Computed values

Experiment gives BN (hexagonal, P63/mmc) a highest zone-centre phonon of 1370 cm⁻¹ (Lorentz oscillator parameters from literature infrared data). At the PET-OMAD-S (machine-learned potential) level, wurtzite BN (remark: without LO-TO splitting) shows a top optical phonon of 1132 cm⁻¹.